First-principles data

Ca3Cs2Br8 [C2/m, No. 12]; r²SCAN+rVV10; theoretical band gap 5.04 eV
HgSc4S2 [Cmcm, No. 63]; r²SCAN+rVV10; net magnetic moment 0.00 μB per atom
Ni5CuAg2Ru4 [Cm, No. 8]; PET-OMat-S (machine-learned potential); transverse speed of sound in a polycrystal 2.270 km/s; elastic Debye temperature 322.0 K
UCdPbO6 (1 0 0) [Cmmm, No. 65]; r2SCAN; surface energy 0.38 J/m²
CdLaCsTe3 [Cmcm, No. 63]; r²SCAN+rVV10; volume 39.3 Å³ per atom [lab value: volume = 39.28 Å³/atom (293 K, diffraction)]
wurtzite aluminum nitride, molybdenum in an interstitial position (Mo_i), in the growth that favours it most; r²SCAN with HSE06 band edges (remark: further charges may be stable); formation energy with Fermi level in mid gap 9.18 eV
Al2CuKTe4 [I4_1/acd, No. 142]; r2SCAN; volume 33.3 Å³ per atom
In3PdCa3Si2 [P-62m, No. 189]; r2SCAN; states at the Fermi level 0.26 per eV per atom
a-(In2O3)0.538(GeO2)0.369(ZrO2)0.092; r²SCAN+rVV10 (remark: a learned potential made the glass); Cahill-Pohl minimum thermal conductivity at 300 K 0.88 W/(m K); Cahill-Pohl minimum thermal conductivity at high temperature 0.98 W/(m K); longitudinal speed of sound 4.86 km/s; transverse speed of sound 2.45 km/s
Nb3B2 [P4/mbm]; r2SCAN; density 7.86 g/cm³; cohesive energy 7.05 eV/atom; states at Fermi level 0.268 per eV per atom [lab value: density = 8 g/cm³ (X-ray)]
Hf2SnS2Se4 [C2, No. 5]; HSE06+D3(BJ); mean electron effective mass 0.38 electron masses
Sc5As4Se [I4/m, No. 87]; PET-OMat-S (machine-learned potential); bulk modulus 83 GPa
La3Pt2Zn3 [Cmcm], (010) surface; r2SCAN; surface energy 0.80 J/m²
hafnium disulphide (HfS2) [Fd-3m, No. 227], iron dopant on a hafnium site (FeHf); r²SCAN with HSE06 band edges (remark: further charges may be stable); unpaired electrons (charge +3) 3; unpaired electrons (charge +1) 3; unpaired electrons (charge -1) 5; unpaired electrons (charge -2) 4
praseodymium aluminate (PrAlO3) [R-3c, No. 167]; r2SCAN (remark: 4f levels left out); energy above hull 0.0 meV/atom; density 6.67 g/cm³
Al2In2Sc3N7 [R-3m, No. 166]; HSE06; lowest optical phonon at the zone centre (negative if imaginary) 77.04 cm⁻¹
ZrNiAl-type SnPdLa; vdW-DF-cx; theoretical band gap 0.00 eV
Hg3MgSe4 [I-42m, No. 121], valence-band holes; HSE06+SOC; Seebeck coefficient at 600 K (doping 1e+18 per cm³) 605 μV/K; Seebeck coefficient at 600 K (doping 1e+19 per cm³) 411 μV/K; Seebeck coefficient at 600 K (doping 1e+20 per cm³) 224 μV/K; Seebeck coefficient at 600 K (doping 1e+21 per cm³) 92 μV/K
Ga3In4N2As5 [R3m, No. 160]; PBEsol; lowest optical phonon at the zone centre (negative if imaginary) 24.47 cm⁻¹
HfTl2I4Cl2 [C2/m, No. 12]; r²SCAN+rVV10; electrons per atom (filled shells, Cl 3p) 5.4; band centre from the valence band top (filled shells, Cl 3p) -2.69 eV
Ba3Cu2O4Cl2 [Pmma]; HSE06; theoretical least direct gap 3.25 eV
AuAgPd2 [I4/mmm, No. 139]; r2SCAN; states at the Fermi level per eV per atom of its element (Pd 4d) 0.54; states at the Fermi level per eV per atom of its element (Ag 4d) 0.067; states at the Fermi level per eV per atom of its element (Au 5d) 0.13
Cu2Mo [I4/mmm, No. 139]; vdW-DF-C09; elastic constant C13 181.6 GPa; elastic constant C33 235.4 GPa; elastic constant C44 132.1 GPa; Poisson's ratio (Hill average) 0.340; longitudinal speed of sound in a polycrystal 5.620 km/s; transverse speed of sound in a polycrystal 2.769 km/s
Ge3Si13 [P1, No. 1]; r2SCAN; bulk modulus 92 GPa